DFT results

DFT-r2SCAN gives a PdCoO₂/InGaAs₂(110) stack an interface energy of -1.53 J/m².
DFT-r2SCAN predicts that orthorhombic intermetallic CaNi₄Ir (space group Cmmm, no. 65) has an absorption of a small sphere in water (400 to 700 nm) of 15 μm²/μm³ and an absorption of a small sphere in water (700 to 1350 nm) of 4.2 μm²/μm³.
DFT-r2SCAN gives orthorhombic intermetallic V₅Ru₆Pt (space group Immm, no. 71) a bulk modulus of 274 GPa.
r2SCAN+rVV10 predicts that the (112̄0) face of rhombohedral Ga₂In₂ZnAs₄Te (space group R3m, no. 160) has a surface ionization energy of 5.14 eV.
r2SCAN+rVV10 with HSE06 band edges predicts that Se on Hg's site in Hg3Se2Cl2 (space group I213) (remark: further charges may be stable) has a transition level above valence band (+2/+1) of 0.97 eV, a transition level below conduction band (+2/+1) of 1.91 eV, a transition level above valence band (+1/0) of 1.25 eV, a transition level below conduction band (+1/0) of 1.63 eV, a transition level above valence band (0/-2) of 1.99 eV and a transition level below conduction band (0/-2) of 0.90 eV.
DFT-r2SCAN gives Co6RhIr (space group P-6m2) a sizes of spin moments (with spin-orbit coupling, Co) of 2.03 μB, a sizes of spin moments (with spin-orbit coupling, Rh) of 0.90 μB, a sizes of spin moments (with spin-orbit coupling, Ir) of 0.75 μB and a net spin moment (with spin-orbit coupling) of 13.00 μB per formula unit.
PET-OMat-S+D3(BJ) (machine-learned potential) predicts that wurtzite MgTe (space group P63mc) has a volume of 33.0 Å³ per atom. In experiments on it, the volume is 33.00 Å³/atom (diffraction).
DFT-r2SCAN gives rhombohedral calcium gold aluminum germanide CaAuAl₄Ge₂ (space group R3̄m, no. 166) (remark: metallic, and in good metals electrons carry most of the heat) a bulk over shear modulus of 1.62, a longitudinal sound speed of 5.26 km/s, a transverse sound speed of 3.06 km/s, a mean sound speed of 3.40 km/s, a Debye temperature of 371 K and a minimum lattice thermal conductivity of 0.85 W/(m K).
DFT-HSE06 predicts that a Mn dopant on a Ga site in trigonal Ga₃Sr₃SbSi₂O₁₄ (space group P321, no. 150) has a transition level above valence band (-1/-3) of 5.49 eV and a transition level below conduction band (-1/-3) of 0.02 eV.
r2SCAN+U and HSE06 predicts that ZnAl2VO6 (space group C2/c) has a highest polar longitudinal frequency of 980 cm-1.
r2SCAN+rVV10 gives tetragonal ZnGeAs₂(110) on top of tetragonal ZnSnAs₂(110) (remark: not checked against measurements) a valence offset (film less substrate) of 0.01 eV and a conduction offset (film less substrate) of 0.33 eV.
MS2 predicts that L12 Pt3Sn (space group Pm-3m) has a density of 18.17 g/cm³ and a states at Fermi level of 0.32 per eV per atom.
DFT-r2SCAN predicts that monoclinic Cu₅Se₂S₂ (space group Cm, no. 8) has an electrons per atom (filled shells, Cu 3d) of 9.6, a band centre from the Fermi level (filled shells, Cu 3d) of -2.61 eV, an electrons per atom (filled shells, Se 4p) of 4.8, a band centre from the Fermi level (filled shells, Se 4p) of -3.44 eV, an electrons per atom (filled shells, S 3p) of 4.9 and a band centre from the Fermi level (filled shells, S 3p) of -4.00 eV.
r2SCAN with HSE06 band edges predicts that a Ca dopant on a Dy site in tetragonal DyPS₄ (space group I4₁/acd, no. 142) (site 8a: 0 0.25 0.38) (remark: further charges may be stable) has an emission width at 300 K (electron capture at charge 0) of 0.50 eV.
r2SCAN + spin-orbit coupling predicts that conduction electrons in stannite-type InZn₂CuS₄ has a Seebeck coefficient at 300 K (doping 1e+18 per cm³) of -267 μV/K, a Seebeck coefficient at 300 K (doping 1e+19 per cm³) of -104 μV/K and a Seebeck coefficient at 300 K (doping 1e+20 per cm³) of -29 μV/K.
DFT-r2SCAN gives orthorhombic intermetallic MoPdPt (space group Pmmm, no. 47) a wavelength (dip in reflectance) of 630 nm and a reflectance (dip in reflectance) of 59 %.
r2SCAN+rVV10 predicts that P6/mmm LaZn5(10-10) on Fm-3m CdF2(111) has a shortest distance across of 2.13 Å and an interface dipole of -1.59 eV.
HSE06 + spin-orbit coupling predicts that conduction electrons in orthorhombic cesium telluride Cs₂Te (space group Pnma, no. 62) has a Seebeck coefficient at 300 K (doping 1e+18 per cm³) of -331 μV/K, a Seebeck coefficient at 300 K (doping 1e+19 per cm³) of -150 μV/K and a Seebeck coefficient at 300 K (doping 1e+20 per cm³) of -46 μV/K.
r2SCAN+rVV10 predicts that monoclinic cesium lanthanum yttrium selenide Cs₃La₂YSe₆ (space group C2/m, no. 12) has a mean Bader charge (Cs) of 0.77 e, a mean Bader charge (La) of 1.86 e, a mean Bader charge (Y) of 1.98 e and a mean Bader charge (Se) of -1.34 e.
r2SCAN+rVV10 gives orthorhombic rubidium sodium titanium sulfide RbNaTiS₃ (space group Cmcm, no. 63) a quadrupole coupling size (Na) of 0.930 MHz, a highest NQR line (Na) of 0.516 MHz, a field gradient Vzz (Ti) of 1.04 ×10²¹ V/m², a field gradient's asymmetry (Ti) of 0.55, a quadrupole coupling size (Ti) of 6.23 MHz and a highest NQR line (Ti) of 1.29 MHz.
DFT-HSE06 predicts that rhombohedral calcium nickel oxide CaNi₄O₈ (space group R3̄m, no. 166) has an electronic permittivity of 6.06, a refractive index of 2.46, a birefringence of 1.074, a reflectance below the gap of 0.178 and an electronic polarisability of 23.2 Å³ per formula unit.
DFT-PBEsol predicts that ScLiO2 (space group P63/mmc) has a lowest optical phonon at the zone centre (negative if imaginary) of -121.4 cm⁻¹, a mean electronic relative permittivity of 3.769, a long-wavelength refractive index (mean over directions) of 1.941 and a birefringence (extraordinary less ordinary index) of -0.296.
DFT-r2SCAN gives orthorhombic intermetallic NbFeNiRh (space group Pmmm, no. 47) a site moments (Nb) of -0.52 μB, a site moments (Fe) of 2.51 μB, a site moments (Ni) of 0.10 μB and a site moments (Rh) of 0.13 μB.
r2SCAN+U predicts that Na2MnO2 (space group C2/c) has a shear modulus of 31.3 GPa, a Young's modulus of 81.0 GPa, a Poisson ratio of 0.29, a density of 3.32 g/cm³, a hydrostatic bulk modulus of 63.7 GPa and a universal anisotropy index of 0.74.
r2SCAN+rVV10 shifted to the HSE06 gap gives monoclinic thallium bismuth plutonium sulfide Tl₃Bi₂PuS₆ (space group C2/m, no. 12) a refractive index at 589 nm (at 35° from c) of 3.35, a refractive index at 589 nm (at 18° from a) of 3.35 and a refractive index at 589 nm (along b) of 3.36.
r2SCAN+rVV10 with HSE06 band edges predicts that a Si dopant on a P site in hexagonal ordered Sr₀.₅Ca₀.₅P (space group P6̄2m, no. 189) (2e site at (0, 0, 0.19), most favorable growth conditions for the defect) has a formation energy with Fermi level in mid gap of 2.32 eV.
DFT-HSE06 gives ZrAgPdAl (space group F-43m) a calculated band gap of 0.00 eV.
DFT-HSE06 gives YTe2 (space group C2/m) a calculated least direct gap of 1.54 eV.
DFT-r2SCAN gives the (1 1 0) face of orthorhombic thallium aluminum fluoride Tl₂AlF₅ (space group Cmcm, no. 63) (top layer half a layer of Tl, then 2 F) a tensile surface stress averaged over directions of 0.5 N/m.
DFT-r2SCAN predicts that cubic intermetallic CaPt₄Bi (space group F4̄3m, no. 216) has a unscreened plasma energy of free electrons of 3.15 eV, a lowest plasmon of 11.97 eV, a plasmonic quality −ε1/ε2 at 633 nm of 0.46, a sunlight absorbed by an opaque piece of 38 %, a daylight through a 10 nm film of 27 % and a mean interband ε2 from 800 to 2500 nm of 56.
DFT-r2SCAN gives monoclinic lanthanum cobalt aluminum oxide La₂CoAlO₆ (space group P2₁/c, no. 14) (spin-unpolarized) a volume of 10.9 Å³ per atom.
rev-vdW-DF2 predicts that tetragonal hafnium sulfide HfS₂ (space group P4₂/nmc, no. 137) has a hole mass (harmonic mean over directions) of 0.389 m_e.